Simulation summary

Task: estimate the PET-OMAD-S (machine-learned potential) result for AlIn$_2$N$_3$ [P3m1].
Answer: lowest optical phonon at the zone centre (negative if imaginary) 69.24 cm⁻¹, mean linear thermal expansion coefficient at 300 K 3.892 10⁻⁶/K, thermal expansion coefficient across the c axis at 300 K 5.110 10⁻⁶/K, thermal expansion coefficient along the c axis at 300 K 1.456 10⁻⁶/K, mean Grüneisen parameter at 300 K 0.774 and heat capacity at constant pressure at 300 K 111.42 J/(mol K)

Task: estimate the PBEsol result for SnGaCaH [P3m1].
Answer: lowest optical phonon at the zone centre (negative if imaginary) 132.6 cm⁻¹, mean linear thermal expansion coefficient at 300 K 17.16 10⁻⁶/K, thermal expansion coefficient across the c axis at 300 K 14.75 10⁻⁶/K, thermal expansion coefficient along the c axis at 300 K 21.97 10⁻⁶/K, mean Grüneisen parameter at 300 K 1.304 and heat capacity at constant pressure at 300 K 82.52 J/(mol K)

Q: What does PBEsol give for zircon-type yttrium orthoarsenate (YAsO4)?
A: The lowest optical phonon at the zone centre (negative if imaginary) is 79.64 cm⁻¹, the mean linear thermal expansion coefficient at 300 K is 3.896 10⁻⁶/K, the mean Grüneisen parameter at 300 K is 0.660, the heat capacity at constant pressure at 300 K is 111.66 J/(mol K) and the entropy at 298.15 K is 115.20 J/(mol K).
In experiments on it, the heat capacity is 120.75 J/(mol K) (single crystal, 298.15 K).

Q: What does PET-OMAD-S (machine-learned potential) give for antiperovskite AlSc$_3$C [Pm$\bar{3}$m]?
A: The lowest optical phonon at the zone centre (negative if imaginary) is 182.2 cm⁻¹, the mean linear thermal expansion coefficient at 300 K is 7.799 10⁻⁶/K, the mean Grüneisen parameter at 300 K is 1.136, the heat capacity at constant pressure at 300 K is 108.25 J/(mol K) and the entropy at 298.15 K is 118.65 J/(mol K).

Task: estimate the PBEsol result for InAuLi$_2$ [F$\bar{4}$3m].
Answer: lowest optical phonon at the zone centre (negative if imaginary) 119.9 cm⁻¹, mean linear thermal expansion coefficient at 300 K 20.15 10⁻⁶/K, mean Grüneisen parameter at 300 K 1.685, heat capacity at constant pressure at 300 K 94.48 J/(mol K) and entropy at 298.15 K 137.20 J/(mol K)

Task: estimate the PBEsol result for NbTaHfC$_3$ [I4mm].
Answer: lowest optical phonon at the zone centre (negative if imaginary) 143.2 cm⁻¹, mean linear thermal expansion coefficient at 300 K 5.890 10⁻⁶/K, mean Grüneisen parameter at 300 K 1.977, heat capacity at constant pressure at 300 K 113.46 J/(mol K) and entropy at 298.15 K 120.12 J/(mol K)

Q: What does PET-OMAD-S (machine-learned potential) give for MgGeN2 [R3m]?
A: The lowest optical phonon at the zone centre (negative if imaginary) is 128.9 cm⁻¹, the mean linear thermal expansion coefficient at 300 K is 5.738 10⁻⁶/K, the thermal expansion coefficient across the c axis at 300 K is 6.669 10⁻⁶/K, the thermal expansion coefficient along the c axis at 300 K is 3.877 10⁻⁶/K, the mean Grüneisen parameter at 300 K is 0.966 and the heat capacity at constant pressure at 300 K is 70.76 J/(mol K).

Task: estimate the PBE result for cubic barium metastannate (BaSnO3) [Pm$\bar{3}$m] (under 20 GPa pressure).
Answer: lowest optical phonon at the zone centre (negative if imaginary) 151.1 cm⁻¹, mean linear thermal expansion coefficient at 300 K 4.903 10⁻⁶/K, mean Grüneisen parameter at 300 K 1.322, heat capacity at constant pressure at 300 K 100.65 J/(mol K) and entropy at 298.15 K 114.95 J/(mol K)
In the lab, BaSnO3 (Pm-3m) at ambient pressure shows a linear thermal expansion coefficient of 9.3 10⁻⁶/K (polycrystal, 95% dense, 300 to 1773 K).

Task: estimate the PBEsol result for GeO2 [Cc].
Answer: lowest optical phonon at the zone centre (negative if imaginary) 38.07 cm⁻¹, mean linear thermal expansion coefficient at 300 K 7.021 10⁻⁶/K, mean Grüneisen parameter at 300 K 0.273, heat capacity at constant pressure at 300 K 53.79 J/(mol K) and entropy at 298.15 K 64.08 J/(mol K)
In experiments on GeO2 (amorphous), the heat capacity is 52 J/(mol K) (293 K). In experiments on GeO2 (amorphous, glass), the linear thermal expansion coefficient is 7.63 10⁻⁶/K (298 to 573 K). In experiments on GeO2 (rutile, P42/mnm), the Grüneisen parameter is 1.166 (293 K, thermal, from Hill average bulk modulus, ultrasonic pulse). In experiments on GeO2 (tetragonal, P42/mnm), the standard entropy is 40 J/(mol K) (298 K).

Task: estimate the PBEsol result for In$_2$GaP$_3$ [P3m1].
Answer: lowest optical phonon at the zone centre (negative if imaginary) 46.74 cm⁻¹, mean linear thermal expansion coefficient at 300 K 4.498 10⁻⁶/K, thermal expansion coefficient across the c axis at 300 K 4.706 10⁻⁶/K, thermal expansion coefficient along the c axis at 300 K 4.080 10⁻⁶/K, mean Grüneisen parameter at 300 K 0.604 and heat capacity at constant pressure at 300 K 134.76 J/(mol K)

Q: What does PBEsol give for Al$_2$SrSi$_2$ [P$\bar{3}$m1]?
A: The lowest optical phonon at the zone centre (negative if imaginary) is 106.5 cm⁻¹, the mean linear thermal expansion coefficient at 300 K is 10.73 10⁻⁶/K, the thermal expansion coefficient across the c axis at 300 K is 8.694 10⁻⁶/K, the thermal expansion coefficient along the c axis at 300 K is 14.79 10⁻⁶/K, the mean Grüneisen parameter at 300 K is 1.182 and the heat capacity at constant pressure at 300 K is 113.15 J/(mol K).

Q: What does PET-OMAD-S (machine-learned potential) give for AlBP$_2$ [R3m]?
A: The lowest optical phonon at the zone centre (negative if imaginary) is 132.2 cm⁻¹, the mean linear thermal expansion coefficient at 300 K is 3.798 10⁻⁶/K, the thermal expansion coefficient across the c axis at 300 K is 6.312 10⁻⁶/K, the thermal expansion coefficient along the c axis at 300 K is -1.230 10⁻⁶/K, the mean Grüneisen parameter at 300 K is 0.594 and the heat capacity at constant pressure at 300 K is 74.92 J/(mol K).